Computed values

## KCuHfTe3 [Cmcm]
r²SCAN results
total magnetic moment per atom: 0.00 μB/atom

## Ba4PtHg3 [P4/mmm]
r2SCAN+rVV10 results
heat of formation: -0.64 eV atom⁻¹

## PbI2 (lead iodide) [Pmmn, No. 59], (012) face
rev-vdW-DF2 results
surface formation energy: 0.16 J m⁻²

## Sc2SrS4 [Pnma, No. 62]
r²SCAN results
total magnetic moment per atom: 0.00 μB/atom

## CaO (calcium oxide), +2.4% biaxial strain in the (001) plane
GGA-PBEsol results
lowest optical phonon frequency at Γ (imaginary shown as negative): 216.6 cm-1

## Pb5SiO12P2 [P2_1/m, No. 11]
r2SCAN+rVV10 results
heat of formation: -2.12 eV atom⁻¹

## PdCu2Sn [P-6m2]
GGA-PBEsol results
lowest optical phonon frequency at Γ (imaginary shown as negative): 82.50 cm-1

## ZnTbCsSe3 [Cmcm, No. 63]
HSEsol results
heat of formation: -1.63 eV atom⁻¹

## Ag3KSe2 [C2/m, No. 12]
r2SCAN+rVV10 results
volume per atom: 23.2 Å3/atom

## RhTeCl [C2/m, No. 12]
evGW0 from PBE results
minimum vertical QP gap in eigenvalue-only self-consistent GW with fixed W (evGW0): 1.42 eV
expt.: band gap 0.7 eV (295 K, transmission EELS excitation onset)

## PdBi [Cmcm]
r²SCAN results
heat of formation: -0.25 eV atom⁻¹

## InAl2As3 [P3m1]
GGA-PBEsol results
volume per atom: 24.6 Å3/atom